I4/mcm Hf2Ge(211)/R-3m RbTbS2(0001) stack by r2SCAN+rVV10 → shortest distance across 3.78 Å, interface dipole 2.35 eV
UN2 (space group Fm-3m) by DFT-r2SCAN → volume 12.2 Å³ per atom [lab value: volume = 12.40 Å³/atom (diffraction)]
orthorhombic intermetallic Y5CoBi2 (space group Pnma) by r2SCAN+rVV10 → states at Fermi level with spin-orbit coupling 0.52 per eV per atom
(123)-oriented orthorhombic intermetallic Y3Zn9Al2 surface (space group Immm), terminated by 2 Zn over Zn by DFT-r2SCAN → tensile surface stress averaged over directions 0.8 N/m
rhombohedral Mn4SnSe8 (manganese tin selenide) (space group R-3m) by DFT-r2SCAN → nearest neighbours (Mn–Se) 2.52 Å, nearest neighbours (Sn–Se) 2.85 Å
orthorhombic potassium tetrahydridozincate (space group Pnma) by DFT-r2SCAN → field gradient Vzz (Zn) 0.85 ×10²¹ V/m², field gradient's asymmetry (Zn) 0.52, quadrupole coupling size (Zn) 2.52 MHz, highest NQR line (Zn) 0.721 MHz
orthorhombic Cs2LiHSe (space group Amm2) by r2SCAN + spin-orbit coupling → valence spin splitting 83 meV, conduction spin splitting 5 meV
NaAuNpTe3 (space group Cmcm) by DFT-HSE06 → calculated band gap 0.77 eV
As2SeS2 (space group P21/c), F on S's site, site 4e at 0.37 0.63 0.38 by r2SCAN+rVV10 with HSE06 band edges (remark: further charges may be stable) → emission width at 300 K (hole capture at charge -1) 0.36 eV
LaYNi10 (space group Pmmm) by r2SCAN + spin-orbit coupling → spin magnetisation 0.26 T
tetragonal intermetallic TaNb6 (space group I4/mmm) by DFT-r2SCAN → wavelength (dip in reflectance) 580 nm, reflectance (dip in reflectance) 51 %
orthorhombic TmRuSi (thulium ruthenium silicide) (space group Pnma) by DFT-r2SCAN → percent change of axes for 1 percent of volume (a) 0.35, percent change of axes for 1 percent of volume (b) 0.27, percent change of axes for 1 percent of volume (c) 0.38
rhombohedral Y8C3Se3S (space group R-3m) by DFT-r2SCAN → plasma frequency 2.58 eV, rms Fermi velocity 4.09 ×10⁵ m/s, resistivity times mean free path 33.1 ×10⁻¹⁶ Ω m², lowest plasma frequency 2.12 eV, highest plasma frequency 2.78 eV, resistivity times mean free path along best axis 28.1 ×10⁻¹⁶ Ω m²
monoclinic intermetallic Sr2RhIr (space group Cm) by r2SCAN+rVV10 → volume 32.6 Å³ per atom
cubic intermetallic Ti2PdAu (space group Fm-3m) by TM → formation energy -0.33 eV per atom
tetragonal Hg2Cd3SeS4 (space group I-4m2) by r2SCAN+rVV10 → volume 25.9 Å³ per atom
Pd2AgGa8 (space group C2/m) by DFT-r2SCAN → field gradient Vzz (Pd) -0.86 ×10²¹ V/m², field gradient's asymmetry (Pd) 0.68, quadrupole coupling size (Pd) 13.7 MHz, highest NQR line (Pd) 3.83 MHz, field gradient Vzz (Ag) -7.59 ×10²¹ V/m², field gradient's asymmetry (Ag) 0.04
Zr3Ni2RuGa3 (space group P-62m) by DFT-r2SCAN → bulk modulus 158 GPa
Co2Ni5 (space group C2/c) by DFT-r2SCAN → density 9.23 g/cm³, cohesive energy 4.66 eV/atom, states at Fermi level 1.10 per eV per atom
hexagonal GdBr2F (space group P63/mmc) by r2SCAN+rVV10 → energy above hull 0.0 meV/atom, cohesive energy 4.95 eV/atom, density 5.74 g/cm³
tetragonal intermetallic Ca2MgIr4Sn3 (space group P-4m2) by DFT-r2SCAN → reflectance (450 nm) 52 %, reflectance (550 nm) 53 %, reflectance (633 nm) 58 %, reflectance (650 nm) 58 %
monoclinic SnV(PO4)2 (space group P21/m) by r2SCAN+U → Curie Weiss temperature -12 K
trigonal Y2Pd6P3 (yttrium palladium phosphide) (space group P31m), hafnium at the yttrium position, 1 of 6 replaced by DFT-PBEsol → substitution energy 1.62 eV
monoclinic C15H13Cl2N3O5 (space group Cc) by r2SCAN+rVV10 → electrons per atom (filled shells, N 2p) 2.7, band centre from the valence band top (filled shells, N 2p) -6.12 eV, electrons per atom (filled shells, Cl 3p) 5.1, band centre from the valence band top (filled shells, Cl 3p) -3.44 eV